With r2SCAN+U, we obtain for Cu7Co17O32 in P-4m2 a theoretical E_g of 1.11 eV.

Calculations on lanthanum copper oxysulfide (LaCuOS) in #129 with HSE yield an average volume per atom of 17.0 Å3/atom. As measured, it has a volume of 17.00 Å³/atom (diffraction).

With r2SCAN+rVV10, we obtain for orthorhombic MoP2(010) deposited on cubic NaF(100) (remark: this method failed a lab check: work of separation) a separation work of 0.24 J/m^2.

With GGA-PBEsol, we obtain for the (001) surface of Rb2CoF4 in I4/mmm (6.8 Å film) a work function Φ of 2.33 eV.

Calculations on RuK2O2F in #164 with HSE (remark: doubtful: the result may have an error that comes from the set-up or the analysis) yield a softest optical mode frequency at q = 0 (negative if unstable) of -188.3 cm^-1.

Calculations on FeMoSc in #74 with PBEsol+DMFT yield a largest long-lived d-shell local moment in the paramagnetic state of 0.566 μ_B, an instantaneous d-shell moment (maximum over sites) of 1.896 μ_B and a quasi-particle mass in units of the bare band mass of 1.532.

With r²SCAN, we obtain for RhCo2YSi2(010) in #74 (YRh-terminated, with Si beneath and, on the other side, Si-terminated, with 2 Co beneath) an average surface energy of the two slab faces of 2.20 J/m^2 and a half the trace of the mean surface stress tensor (tensile positive) of 1.4 N/m.

Calculations on BeS in P-3m1 (-1% biaxial strain in the (0001) plane) with PBEsol+D3(BJ) yield an average volume per atom of 14.4 Å3/atom.

With G0W0+BSE, we obtain for ordered Ga0.2Al0.8N in #87 a refractive index at λ = 589 nm from the Bethe–Salpeter equation of 2.329.

With r²SCAN, we obtain for AgKSeO4 in #159 an avg. Bader charge (K) of 0.90 e, an avg. Bader charge (Ag) of 0.70 e, an avg. Bader charge (Se) of 2.91 e and an avg. Bader charge (O) of -1.13 e.

With PET-OMAD-S (machine-learned potential), we obtain for WMo3Ba6O18 in #146 a modulus of rigidity (Hill average) of 27.76 GPa, a polycrystalline Young's modulus (Hill) of 74.06 GPa, a maximum zone-centre phonon frequency ω_max of the modelled cell of 831.5 cm^-1, an energy relative to the composition-weighted average of Ba3W2O9 and Ba3Mo2O9 in their R-3c forms of -0.500 meV atom⁻¹, a Hill-averaged Poisson ratio of 0.334 and a polycrystalline longitudinal sound velocity of 4.141 km s⁻¹.

Calculations on hexagonal ZnO(11-20) deposited on orthorhombic BaI2(100) with r2SCAN+rVV10 yield a separation work of 0.493 J/m^2, a minimum distance across the interface d_min of 2.65 angstrom and a dipole potential step across the interface of -0.331 eV.

Calculations on a hydrogen atom occupying a nitrogen site in a-Si36.36N18.18O45.45 (mean over sites) with HSE (remark: this method failed its lab check in oxides; a learned potential made the glass; HSE06 spreads holes too much in silica; the carrier often lies away from the defect) yield an acceptor level (0/−) above E_v of 4.37 eV and an acceptor level (0/−) below E_c of 1.09 eV.

With r2SCAN+SOC, we obtain for LaPd4Au in Cmmm an average volume per atom of 18.9 Å3/atom.

With r²SCAN, we obtain for NbSc12C7 in #148 a free-carrier plasma energy without interband screening of 1.56 eV, a lowest plasmon excitation energy of 13.14 eV, an α_s (opaque sample) of 56 %, a visible light transmittance of a 10 nm film of 38 %, a width of the photon-energy range with hyperbolic dispersion of 0.00 eV and an average interband contribution to Im(ε) in the 800–2500 nm range of 20.

With GW (G0W0 from r2SCAN), we obtain for Al3O3N in #62 a theoretical E_g of 7.18 eV.

Calculations on VAlMgO4 in #74 with r2SCAN+U yield a m_h* along c of 6.5 mₑ, a m_h* (∥ b) of 9.3 mₑ and a m_h* along a of 16 mₑ.

With r2SCAN+U, we obtain for CuCo2O4 in Imma (at 600 K) a cubic force at classical thermal amplitudes (% of harmonic) of 22, a percentage contribution of four-phonon processes to the scattering of heat-carrying phonons of 7 and a coherence contribution to lattice thermal conductivity in percent of 3.

Calculations on GaCu2AsSe4 in #121 with r2SCAN shifted to the HSE06 gap yield a refractive index in the long-wavelength limit of 3.41, an electronic contribution to the dielectric constant of 11.7, a n(589 nm) of 3.34, a zero-frequency electronic birefringence Δn(0) of 0.109, a refractive-index anisotropy at 589 nm of 0.629 and a direct optical absorption onset E_onset at 1 μm⁻¹ of 1.13 eV.

Calculations on BiPd2LaSb in #129 with r²SCAN yield a real part of the dielectric function at 633 nm of 0.89 and an imaginary part of the dielectric constant at a wavelength of 633 nm of 14.

Calculations on CB electrons in erbium aluminum borate (ErAl3(BO3)4) in #155 with r2SCAN+SOC yield a peak thermoelectric power factor per relaxation time at 300 K of 13 ×10¹⁰ W/(m K² s), a peak thermoelectric power factor per relaxation time at 600 K of 17 ×10¹⁰ W/(m K² s) and a peak thermoelectric power factor per relaxation time at 900 K of 16 ×10¹⁰ W/(m K² s).

Calculations on Ta3Ti5Sr3LiO21 in #36 with HSE yield a theoretical minimum vertical gap between the valence and conduction bands of 4.00 eV.

Calculations on N on Se's site in SiAs4Se8 in F-43m (site 16e at 0.12 0.12 0.12, in the growth that favours it most) with r2SCAN+rVV10 with HSE06 band edges yield a defect formation energy ΔH_D,q (q = +1, E_F = E_V) of 3.32 eV, a defect formation energy ΔH_D,q (q = 0, E_F = E_V) of 2.63 eV and a defect formation energy ΔH_D,q (q = -1, E_F = E_V) of 2.64 eV.

With r²SCAN, we obtain for Sn3Zr in #63 a ΔE_f of -0.23 eV atom⁻¹.